Computed values

r2SCAN+rVV10 with HSE06 band edges gives Pnma Co2Si(100) on Pnma Ca2GeO4(100) (remark: this method failed a lab check: a barrier's change between two metals on one substrate) a Schottky barrier Φn of 1.57 eV and a Schottky barrier Φp of 3.89 eV. In the lab, CuScS2 (P3m1) shows a volume of 18.40 Å³/atom (diffraction). r2SCAN meta-GGA gives CuScS₂ (#12) a mean atomic volume of 18.2 Å^3/atom. r2SCAN meta-GGA predicts that CaPd4CuGa2 (R-3m) has an ε2 at 0.5 eV excluding the intraband (Drude) term of 69, an ε2 at 0.75 eV excluding the intraband (Drude) term of 30, an ε2 at 1 eV excluding the intraband (Drude) term of 13, an ε2 at 1.25 eV excluding the intraband (Drude) term of 11, an ε2 at 1.5 eV excluding the intraband (Drude) term of 9.8 and an ε2 at 2 eV excluding the intraband (Drude) term of 13. HSE06+D3(BJ) gives bismuth scandate (#148) a lowest optical-branch frequency at the BZ center (negative for an imaginary mode) of 111.1 cm-1.